Computed values

With r2SCAN+rVV10, we obtain for CrGeS3 (space group P21/m) (at 600 K) an a-axis lattice thermal conductivity of a single 100 nm grain of 3.2 W m⁻¹ K⁻¹, a phonon thermal conductivity in the b direction inside one 100 nm grain of 5.2 W m⁻¹ K⁻¹ and a c-axis κ$_{ph}$ within one 100 nm crystallite of 0.41 W m⁻¹ K⁻¹.

With r2SCAN with HSE06 band edges, we obtain for Li on Zn's site in ZnRhF5 (space group C2/c) (in the growth that favours it most) (remark: further charges may be stable) a defect formation energy at the valence band maximum (q = 0) of -0.06 eV and a defect formation energy at the valence band maximum (q = -1) of 1.33 eV.

Calculations on HfGe$_2$F$_8$ (space group C2/m, #12) with r2SCAN+rVV10 (remark: elastically unstable) yield an elastic modulus c$_{46}$ of 7.1 GPa.

Calculations on the (001) surface of InCo$_{2}$Pr (space group Pmma) (top layer In, then Pr) with DFT-r2SCAN (remark: 4f moments left out) yield a site-projected magnetic moment of the outermost Co atoms of 1.82 Bohr magnetons.

With DFT-HSE06, we obtain for LaBrClI (space group Pm) (+3.38% shear strain between [100] and [010]) a minimum optical phonon frequency ω$_{min}$ at the Γ point (imaginary modes negative) of 58.21 cm⁻¹.

Calculations on MgNi$_4$Zn (space group F$\bar{4}$3m, #216) with DFT-r2SCAN yield a plasma frequency of 4.86 eV, a root-mean-square Fermi velocity of 3.47 ×10⁵ m/s and a resistivity–mean free path product (ρλ) of 7.51 ×10⁻¹⁶ Ω m².

With r2SCAN+rVV10, we obtain for non-crystalline Si$_{0.358}$C$_{0.42}$N$_{0.222}$:H (19 at.% H, mass density 2.584 g cm⁻³) (remark: a learned potential made the glass; this method failed its lab check; its conductivities tend to be low) a κ$_{AF}$ at 600 K of 1.47 W m⁻¹ K⁻¹.

With DFT-PBEsol, we obtain for W$_2$Nb (space group Cmcm, #63) (+1.2% biaxial strain parallel to (100)) a minimum optical phonon frequency ω$_{min}$ at the Γ point (imaginary modes negative) of 122.7 cm⁻¹.

Calculations on PtAlGe (space group F$\bar{4}$3m, #216) with DFT-PBEsol yield a net magnetic moment μ of 0.00 μ_B/atom.

With DFT-r2SCAN, we obtain for Eu2SnO4 (space group Pbam) a formation energy of -2.61 eV per atom.

With DFT-r2SCAN, we obtain for BeAl$_2$SiN$_4$ (space group Pmn2$_1$, #31) a bulk modulus B$_0$ of 218 GPa.

With DFT-r2SCAN, we obtain for LaScNi$_2$Si$_2$ (space group P$\bar{3}$m1, #164) a DOS at the Fermi level of 0.41 per eV per atom.

Calculations on V$_6$NiPd (space group Pm$\bar{3}$, #200) with SevenNet-l3i5 (machine-learned potential) yield a volume per atom of 13.4 Å³ per atom.

When CdGa2Te4 (I-4) is measured, the refractive index is 3 (spectroscopic ellipsometry). Calculations on cadmium gallium telluride (space group P$\bar{4}$2m, #111) with DFT-PBEsol yield an onset energy of strong light absorption (abs. coeff. 10/μm) of 1.732 eV, a spectral reflectance at 589 nm of 36.70 %, a refractive index at a wavelength of 589 nm of 3.850, an extinction coefficient k at 589 nm of 0.898, a refractive index at a wavelength of 193 nm of 1.220 and an extinction coefficient k at 193 nm of 2.238.

With DFT-r2SCAN, we obtain for GaGe$_2$Si$_4$As (space group I$\bar{4}$, #82) (temperature: 300) a r2SCAN BTE lattice thermal conductivity along c at 300 K of 76.87 W m⁻¹ K⁻¹.

Calculations on In3GaSn4 (space group P4/mmm) with DFT-r2SCAN yield a formation energy of 0.14 eV per atom.